Simulation summary

Task: estimate the a learned potential, Reuss's bound at 300 K, on a structure that the potential relaxed and DFT didn't result for ErGa2 [Imma].
Answer: bulk modulus in the Reuss approximation at room temperature computed with a machine-learned force field 78.2 GPa

Task: estimate the a learned potential, Reuss's bound at 300 K, on a structure that the potential relaxed and DFT didn't result for DyMg5CuAg3 [P4mm].
Answer: bulk modulus in the Reuss approximation at room temperature computed with a machine-learned force field 52.6 GPa

Task: estimate the PET-OMAD, Reuss's bound at 300 K (on a structure that the potential relaxed and DFT didn't) result for Ba2H3I [P-3m1].
Answer: bulk modulus in the Reuss approximation at room temperature computed with a machine-learned force field 26 GPa

In the lab, In2S3 (I41/amd) shows a bulk modulus of 63 GPa (powder, high-pressure X-ray diffraction).
Q: What does a learned potential, Reuss's bound at 300 K, on a structure that the potential relaxed and DFT didn't give for In2S3 [Pbcn]?
A: The bulk modulus in the Reuss approximation at room temperature computed with a machine-learned force field is 89.7 GPa.

Task: estimate the a learned potential, Reuss's bound at 300 K, on a structure that the potential relaxed and DFT didn't result for Ir5Zn2AlB2 [P4/mbm].
Answer: bulk modulus in the Reuss approximation at room temperature computed with a machine-learned force field 241.6 GPa

Q: What does a learned potential, Reuss's bound at 300 K, on a structure that the potential relaxed and DFT didn't give for LaTeBr [P4/nmm]?
A: The bulk modulus in the Reuss approximation at room temperature computed with a machine-learned force field is 57.7 GPa.

Task: estimate the a learned potential, Reuss's bound at 300 K, on a structure that the potential relaxed and DFT didn't result for LuMnC2 [Pnma].
Answer: bulk modulus in the Reuss approximation at room temperature computed with a machine-learned force field 176.4 GPa